Simulation summary

PbTiF6 (Fm-3m), +3% uniaxial strain along [001], other dimensions held | GGA-PBEsol (remark: without LO-TO splitting) | ω_max(Γ): 607 1/cm
Zr2As (No. 139), at 8 GPa | SevenNet-l3i5 (machine-learned potential) (remark: without LO-TO splitting) | ω_max(Γ): 273 1/cm
Mg4SiS6 (No. 9) | r²SCAN (remark: without LO-TO splitting) | ω_max(Γ): 575 1/cm
Nb10SnPb (C2/m), -2.25% uniaxial strain along [100], other dimensions held | GGA-PBEsol (remark: without LO-TO splitting) | ω_max(Γ): 261 1/cm
Au2AgCuIn2 (No. 115) | r²SCAN (remark: without LO-TO splitting) | ω_max(Γ): 160 1/cm
PbO2 (Pnnm), at 4.5 GPa | MACE-MPA-0 (machine-learned potential) (remark: without LO-TO splitting) | ω_max(Γ): 622 1/cm [measured: PbO2 (P42/mnm) at ambient pressure: highest zone-centre phonon 653 cm⁻¹ (Raman)]
C6H6Cl2FeN2S2 (No. 15) | r²SCAN+rVV10 (remark: has imaginary modes; without LO-TO splitting) | ω_max(Γ): 3240 1/cm
AlTi2VO6 (No. 1) | r²SCAN+U (remark: without LO-TO splitting) | ω_max(Γ): 684 1/cm
Ta3Au2 (I4/mmm) | MACE-MPA-0 (machine-learned potential) (remark: without LO-TO splitting) | ω_max(Γ): 139 1/cm
NaCaInF6 (P3) | SevenNet-0 (machine-learned potential) (remark: without LO-TO splitting) | ω_max(Γ): 425 1/cm
CuYGe (No. 186) | HSE (remark: without LO-TO splitting) | ω_max(Γ): 224 1/cm
NaSrAs (No. 189) | r²SCAN+rVV10 (remark: without LO-TO splitting) | ω_max(Γ): 220 1/cm